Simulation summary

formula; space group; system; lab value; theory; remark; result
LaPd2In; P63/mmc; -; -; DFT-r2SCAN; -; K_0 88 GPa
Rh3Hf2; I4/mmm, no. 139; -; -; DFT-PBEsol; -; cell volume per atom 16 A^3/atom
Cu4MgSb; F-43m, no. 216; -; -; DFT-r2SCAN; -; "Cu 3d projected DOS at the Fermi level (states/eV per Cu atom) 0.080; Sb 5s projected DOS at the Fermi level (states/eV per Sb atom) 0.16; Sb 5p projected DOS at the Fermi level (states/eV per Sb atom) 0.38"
RuPt3Ba2O12; R-3m, no. 166; -; -; DFT-r2SCAN; -; "ω_p 1.44 eV; rms band velocity at the Fermi level 1.77 ×10⁵ m/s; ρ_0λ product 44.8 ×10⁻¹⁶ Ω m²; lowest plasma frequency ω_p 1.39 eV; maximum plasma energy ħω_p 1.52 eV; resistivity × MFP along the best axis 44.0 ×10⁻¹⁶ Ω m²"
Sr2SnIrO6; C2/m; -; -; DFT-r2SCAN; -; formation energy per atom -2.1 eV/atom
C2/m Al2O3(100) on I4/mmm SnF4(001); -; -; -; r²SCAN+rVV10 with HSE06 band edges; -; "hole barrier from Al2O3 into SnF4 4.61 eV; electron barrier from SnF4 into Al2O3 5.71 eV"
Sn2AlSc6; P-62m, no. 189; -; -; DFT-r2SCAN; -; "Sc 3d projected DOS at the Fermi level (states/eV per Sc atom) 0.65; Al 3p projected DOS at the Fermi level (states/eV per Al atom) 0.11; Sn 5s projected DOS at the Fermi level (states/eV per Sn atom) 0.006; Sn 5p projected DOS at the Fermi level (states/eV per Sn atom) 0.093"
Sb4Sc3BiSe6Te6; Pm, no. 6; -; -; r²SCAN+D3(BJ); -; "directionally averaged hole effective mass (harmonic mean) 0.794 m_0; alloy formation enthalpy from the R3m parent compounds Sb2Sc2Se3Te3 and Sb2Bi2Se3Te3 12.55 meV per atom"
Rh6LaSi4; P-6m2, no. 187; -; -; DFT-r2SCAN; -; "ω_p 3.43 eV; rms band velocity at the Fermi level 4.64 ×10⁵ m/s; ρ_0λ product 20.4 ×10⁻¹⁶ Ω m²; lowest plasma frequency ω_p 3.25 eV; maximum plasma energy ħω_p 3.78 eV; resistivity × MFP along the best axis 17.6 ×10⁻¹⁶ Ω m²"
ZnIn2Se4; I-4; at 600 K; -; r²SCAN+rVV10; -; "a-axis phonon thermal conductivity κ_ph 2.2 W/(m·K); b-axis lattice thermal conductivity 2.2 W/(m·K); lattice thermal conductivity along the c axis 2.4 W/(m·K)"
Pb2K2S3; C2/m, no. 12; -; -; PET-MAD-S 1.6+D3(BJ) (machine-learned potential); -; formation energy per atom -1.0 eV/atom
C10H10F6N2PPd; P-1, no. 2; -; -; r²SCAN+rVV10 shifted to the HSE06 gap; -; "long-wavelength index of refraction 1.83; ion-clamped dielectric constant 3.36; n at 589 nm 1.96; zero-frequency electronic birefringence Δn(0) 0.330; optical birefringence at 589 nm 0.527; threshold energy for direct absorption of 1 per micrometer 2.55 eV"
Sn6Au2Pt; P-31m, no. 162; -; -; DFT-r2SCAN; -; "Pt 5d projected DOS at the Fermi level (states/eV per Pt atom) 0.15; Au 5d projected DOS at the Fermi level (states/eV per Au atom) 0.061; Sn 5s projected DOS at the Fermi level (states/eV per Sn atom) 0.054; Sn 5p projected DOS at the Fermi level (states/eV per Sn atom) 0.44"
Zr3Nd2O9; P-1, no. 2; -; -; DFT-HSE06; 4f levels left out; calculated electronic band gap 5.5 eV
anti-CdCl2-type Cs2O; R-3m, no. 166; substitutional fluorine on the oxygen site (F_O); -; r²SCAN+rVV10 with HSE06 band edges; -; "E(+/0) - E_VBM 2.21 eV; donor ionization energy (+/0) 0.05 eV"
Zn2(HPO3)2·5H2O; P-1, no. 2; electron carriers; -; HSE06 with spin–orbit coupling; -; "Seebeck coefficient at 300 K and a carrier concentration of 1e+18 cm⁻³ -497 μV/K; Seebeck coefficient at 300 K and a carrier concentration of 1e+19 cm⁻³ -301 μV/K; Seebeck coefficient at 300 K and a carrier concentration of 1e+20 cm⁻³ -127 μV/K; Seebeck coefficient at 300 K and a carrier concentration of 1e+21 cm⁻³ -31 μV/K"
Cd2Zn3S2Te3; R3m; -; -; Stillinger-Weber (force field); -; minimum optical phonon frequency ω_min at the Γ point (imaginary modes negative) 36.53 cm-1
LaLuO3; Pnma; -; -; a search for surface states (r²SCAN); may differ on a face or cut of like energy; "calculated in-gap extent of unoccupied surface states below the bulk CBM 0.94 eV; calculated in-gap extent of occupied surface states above the bulk VBM 0.12 eV; calculated portion of the bandgap spanned by surface states 1.06 eV"
Th3P4; I-43d; at 600 K; -; DFT-r2SCAN; -; "upper cut-off frequency enclosing 50% of the integrated spectral thermal conductivity κ(ω) 55 cm-1; upper cut-off frequency enclosing 90% of the integrated spectral thermal conductivity κ(ω) 113 cm-1"
BaTe4O9; C2/c, no. 15; substitutional nitrogen on the oxygen site (N_O), site 8f at 0.01 0.5 0.06; -; r²SCAN with HSE06 band edges; further charges may be stable; "E(3+/-) - E_VBM 1.15 eV; E_CBM - E(3+/-) 3.15 eV"
SnSrS3; Pnma, no. 62; -; -; DFT-r2SCAN; -; "main component V_zz of the EFG tensor at Sr -3.00 ×10²¹ V/m²; Sr-site field-gradient asymmetry parameter 0.45; magnitude of the Sr quadrupole coupling constant 22.1 MHz; maximum strontium nuclear quadrupole resonance (NQR) frequency 3.63 MHz; main component V_zz of the EFG tensor at Sn -6.99 ×10²¹ V/m²; Sn-site field-gradient asymmetry parameter 0.60"
Ag2CdI4; I-42m; -; -; r²SCAN+rVV10; -; "density 5.41 g/cc; ΔE vs. competing phases 21 meV per atom; atomization energy per atom 2.36 eV/atom"
Ce(H2PO2)3·H2O; P-1, no. 2; -; -; r²SCAN+rVV10; -; net magnetization 0.1 Bohr magnetons per atom
Na3La2PuS6; C2/m; -; -; r²SCAN+rVV10 shifted to the HSE06 gap; -; "long-wavelength index of refraction 2.15; ion-clamped dielectric constant 4.60; n at 589 nm 2.23; zero-frequency electronic birefringence Δn(0) 0.145; optical birefringence at 589 nm 0.175; threshold energy for direct absorption of 1 per micrometer 2.91 eV"
CoNiGeO4; P4_122, no. 91; -; -; DFT-HSE06; -; calculated smallest direct band-gap energy E_g,dir 3.53 eV
InMg2Y8; C2/m, no. 12; -; -; DFT-r2SCAN; -; "Y 4d projected DOS at the Fermi level (states/eV per Y atom) 0.95; In 5s projected DOS at the Fermi level (states/eV per In atom) 0.018; In 5p projected DOS at the Fermi level (states/eV per In atom) 0.41"
MgSnN2; Pna21; -; MgSnN2 (alloy, Fm-3m): band gap = 2.3 eV; DD-r²SCANH; -; calculated electronic band gap 2.8 eV
MgBa3Te2S3; P6_3/mcm, no. 193; (11-20) facet; -; r²SCAN+rVV10; -; E_vac − E_F 2.7 eV
Al3CuCo; P3m1, no. 156; spin-orbit: if heavy; -; DFT-r2SCAN; -; "lowest principal value of ρ_e-ph at 300 K from r2SCAN with any correction for spin-orbit interaction 5.79 μΩ·cm; ratio of worst-direction to best-direction resistivity in r2SCAN, after any SOC correction 1.62; phonon-limited resistivity at 77 K from the Ziman formula (r2SCAN, including any spin-orbit correction) 0.52 μΩ·cm; r2SCAN phonon-limited temperature coefficient of resistivity α at 300 K with any correction for spin-orbit coupling 0.414 % per K; electron Drude lifetime τ_D at T = 300 K from r2SCAN, with spin–orbit correction if any 32.9 fs; intraband plasma energy at the r2SCAN level 4.74 eV"
Ag2YCa; P4/mmm, no. 123; -; -; DFT-r2SCAN; -; "d_NN(Ca–Ag) 3.15 Å; d_NN(Y–Ag) 3.15 Å"
MgSe; P42/mnm; -; -; DFT (LDA); -; cell volume per atom 26 A^3/atom
B2 MnNi; Pm-3m, no. 221; +4.5% uniaxial strain along [001], other dimensions held; -; PET-OMat-S (machine-learned potential); -; minimum optical phonon frequency ω_min at the Γ point (imaginary modes negative) 221.7 cm-1